[r2SCAN meta-GGA] 9R Li: net moment = 0.0 μB per atom
[r2SCAN meta-GGA] hcp Hf: resistivity from phonons at 300 K (in the basal plane) = 27.86 μΩ cm, resistivity from phonons at 300 K (along c) = 26.44 μΩ cm, electron-phonon coupling constant λ = 0.384, electrons' mean free path at 300 K = 5.524 nm [experiment: resistivity = 32 μΩ cm (hexagonal, single crystal, in the basal plane, 273 K), resistivity = 32.7 μΩ cm (hexagonal, single crystal, along c, 273 K), electron–phonon coupling constant = 0.34 (empirical, from tunnelling, Tc and specific heat)]
[optB88-vdW] CsCl-type RuSi (Pm-3m) (remark: doubtful): density of states within about 0.2 eV of the Fermi level = 0.123 states/eV per atom
[HSE06@PBE] gallium aluminum nitride (GaAlN2) (P3m1): theoretical band gap = 4.2 eV
[linear response in r2SCAN] sodium calcium platinum hydride (NaCaPtH6) (F-43m): electron-phonon coupling λ = 0.42
[PBEsol+DMFT at 600 K with U = 4.8 eV] Ba2FeRuO6 (Fm-3m), u: 4.8, double counting: following, kelvin: 600: magnetic ions' share of the states at the poorer edge of the gap by DMFT, taken as 0 if there is no gap or a wide band sets it = 18 %
[r2SCAN+rVV10] stibnite Sb2S3 (Pnma), no spin: volume = 25 Å³ per atom [experiment: Sb2S3 (Pnma): volume = 24.33 Å³/atom (225 K, diffraction)]
[r2SCAN meta-GGA] EuLa2O3I3 (Pmmn): volume = 27 Å³ per atom
[r2SCAN meta-GGA] calcium lanthanum phosphide (Ca2LaP2) (I4mm): largest atomic moment = 0.09 μB, magnetisation = 0.07 T, size of the spin polarisation at Fermi level = 41 %, lead of parallel spins over the best other order = 46 meV per magnetic atom
[DFT (PBEsol)] KInTe2 (I4/mcm): mean electron mass = 0.26 electron masses
[r2SCAN meta-GGA] CsCl-type InTe: energy of formation = -0.1 eV per atom [experiment: InTe (I4/mcm): formation enthalpy = -71.2 kJ/mol (298.15 K, direct synthesis in a calorimetric bomb)]
[r2SCAN+rVV10] SnPbRb2Po4 (I-42m): net moment = 0.0 μB per atom
[r2SCAN+D3(BJ)] SnSi7C8 (P3m1), ε_[0001] = -3%, uniaxial: static permittivity = 10
[DFT (PBEsol)] CaYPo2 (R-3m): net moment = 0.0 μB per atom
[DFT-LDA] Sc2SN (P4/mmm) (remark: doubtful): density of states within about 0.4 eV of the Fermi level = 0.261 states/eV per atom
[a fit to the RPA's screening (on r2SCAN's bands)] BaH2SI2 (Pnma): inverse range of the screening = 1.18 Å⁻¹